First-principles data

compound, space group, case, functional, remark, result, measured
terbium yttrium nitride (Tb₂YN), P3̄m1, -, DFT-r2SCAN, -, bulk modulus 65 GPa, -
cesium gold oxide (CsAuO), I4/mmm, -, DFT-HSE06, -, lattice constant a 10.31 Å; lattice constant c 6.237 Å; density 6.932 g/cm³; mean distance to the nearest neighbour 2.371 Å, "a = 10.16, c = 6.17 Å (diffraction); CsAuO (tetragonal, KAgO type, I-4): density = 7.26 g/cm³ (directly measured density)"
strontium scandium telluride (SrSc₂Te₄), P2₁/m, "neutral V_Te (next to 4 Sc), periodic cell with 28 atoms", AM05, -, computed widest gap near the Fermi level 0.405 eV; computed gap between filled and empty levels 0.000 eV, -
AlInAs₂(100) [zincblende (110)]/CdSnP₂(110), -, -, r2SCAN+rVV10 with HSE06 band edges, not checked against measurements, valence offset (film less substrate) 0.20 eV; conduction offset (film less substrate) 0.40 eV, -
hafnium aluminum fluoride (HfAl₂F₈), C2/m, at the lattice parameters of HfGa₂F₈, DFT-HSE06, doubtful, electron effective mass 2.62 m_e, -
Ce₂AtBr₅, Pm, -, r2SCAN+U, -, formation energy -2.1 eV/atom, -
intermetallic BaPd₅Bi₂, Immm, -, DFT-r2SCAN, -, unscreened plasma energy of free electrons 3.49 eV; least unscreened plasma energy over polarisations 2.89 eV; plasmonic quality −ε1/ε2 at 633 nm 0.23; sunlight absorbed by an opaque piece 43 %; daylight through a 10 nm film 33 %; width of hyperbolic range 0.00 eV, -
Ag₂GaBSe₄, I4̄, -, DFT-HSE06, -, formation energy -0.4 eV/atom, -
Na2LiPt2O6, C2/m, -, DFT-HSE06, -, computed band gap 0.2 eV, -
intermetallic Sr₂Pt₃ZnAl₄, P4̄m2, -, DFT-r2SCAN, -, field gradient Vzz (Sr) 3.01 ×10²¹ V/m²; field gradient's asymmetry (Sr) 0.30; quadrupole coupling size (Sr) 22.2 MHz; highest NQR line (Sr) 3.67 MHz; field gradient Vzz (Zn) -0.09 ×10²¹ V/m²; field gradient's asymmetry (Zn) 0.00, -
strontium aluminum vanadium oxide (Sr₂AlVO₆), Fm3̄m, -, RPA@r2SCAN, doubtful: it includes the strain energy of another functional's geometry, formation energy -3.1 eV/atom, -
VSiO₃, R3̄, -, r2SCAN+U, -, magnetic moment 0.0 μB/atom, -
potassium magnesium tungsten oxide (K₄MgW₃O₁₂), P1̄, -, DFT-r2SCAN, -, energy above hull 4 meV/atom; cohesive energy 5.61 eV/atom; density 4.36 g/cm³; formation energy with spin-orbit coupling -2.446 eV/atom, -
ScIn2N3, P3m1, +1% biaxial strain in the (0001) plane, DFT-r2SCAN, -, volume 15 Å³/atom, -
FePt5, Cmmm, -, "r2SCAN, quasi-harmonic to first order", -, mean linear thermal expansion at 300 K by r2SCAN 9.5 10⁻⁶/K; mean linear thermal expansion from 300 to 1000 K by r2SCAN 9.8 10⁻⁶/K; mean Grüneisen parameter at 300 K by r2SCAN 2.61; thermal pressure coefficient at 300 K by r2SCAN 7.13 MPa/K, -
wurtzite beryllium sulphide, -, -, DFT (LDA), -, computed smallest direct gap 5.008 eV, -
niobium molybdenum sulfide (Nb₄MoS₄), I4/m, (110)-oriented surface, DFT-r2SCAN, -, work function 3.6 eV, -
barium scandium indium selenide (Ba₂ScInSe₅), Cmc2₁, -, r2SCAN+rVV10, -, hole mass (along b) 0.70 m_e; hole mass (along c) 2.1 m_e; hole mass (along a) 2.8 m_e, -
ZnIn₂TeSe₃, P1, -, HSE06 + SOC, -, "undoped Seebeck coefficient (best conducting, 900 K) -233 μV/K; undoped Seebeck coefficient (second, 900 K) -723 μV/K; undoped Seebeck coefficient (third, 900 K) -659 μV/K", -
plutonium nickel gallium silicide (Pu₂Ni₄GaSi₃), P4̄m2, -, DFT-r2SCAN, -, states at Fermi level with spin-orbit coupling 0.89 per eV per atom, -
SrLaScGeO₆, R3, -, DFT-r2SCAN, -, density 6.02 g/cm³; energy above competing phases 15 meV/atom; cohesive energy 6.25 eV/atom, -
intermetallic PtCu₄, I4/m, -, DFT (LDA), doubtful: it includes the strain energy of another functional's geometry, formation energy -0.1 eV/atom, -
silicon dioxide, Ama2, -, HSE06+BSE, -, binding energy of the lowest direct exciton 1.447 eV; refractive index at 589 nm with excitons 1.504, "SiO2 (quartz, P3121): refractive index = 1.55 (rounded); SiO2 (α-quartz, P3121): exciton binding energy = 0.6 eV (single crystal, approximate, absorption edge minus first exciton peak)"
AuSn(101̄1)/CuInTe₂(001) interface, -, -, r2SCAN+rVV10, -, shortest distance across 2.65 Å; interface dipole -0.897 eV, -
orthorhombic copper germanate, -, -, r2SCAN+rVV10, -, volume 12 Å³/atom, volume = 11.98 Å³/atom (diffraction)
francium lithium niobium selenide (Fr₂LiNbSe₄), Fddd, -, r2SCAN+rVV10, -, field gradient Vzz (Fr) 5.53 ×10²¹ V/m²; field gradient's asymmetry (Fr) 0.31; field gradient Vzz (Li) -0.047 ×10²¹ V/m²; field gradient's asymmetry (Li) 0.33; quadrupole coupling size (Li) 0.045 MHz; highest NQR line (Li) 0.023 MHz, -
iron palladium germanide (Fe₂Pd₈Ge), C2/m, -, DFT-r2SCAN, -, mean Bader charge (Fe) 0.82 e; mean Bader charge (Pd) -0.26 e; mean Bader charge (Ge) 0.46 e, -
Ca3Si2P4, P21/c, at 600 K, DFT-r2SCAN, -, lattice thermal conductivity within one 100 nm grain (a) 2.4 W/(m K); lattice thermal conductivity within one 100 nm grain (b) 2.2 W/(m K); lattice thermal conductivity within one 100 nm grain (c) 2.7 W/(m K), -
Mn₂Sb₃Te, Pm, "(101)-oriented surface, terminated by Sb over 2 Mn, Sb and Sb and, on the other side, terminated by Te over Sb", DFT-r2SCAN, -, mean surface energy 0.73 J/m²; mean tensile surface stress averaged over directions 0.7 N/m, -
TiMoSi₃C₅, P3m1, -, WC, doubtful: it includes the strain energy of another functional's geometry, formation energy 0.0 eV/atom, -
intermetallic MgV₂Ru₃, P4/mmm, -, DFT-r2SCAN, -, colour CIELAB (L*) 84; colour CIELAB (a*) 0.00; colour CIELAB (b*) -1; colour CIELAB (C*) 1, -
Sr₂Al₂GeO₇, P2₁, CB electrons, r2SCAN + SOC, -, highest power factor over relaxation time (300 K) 2.8 ×10¹⁰ W/(m K² s); highest power factor over relaxation time (600 K) 7.6 ×10¹⁰ W/(m K² s); highest power factor over relaxation time (900 K) 14 ×10¹⁰ W/(m K² s), -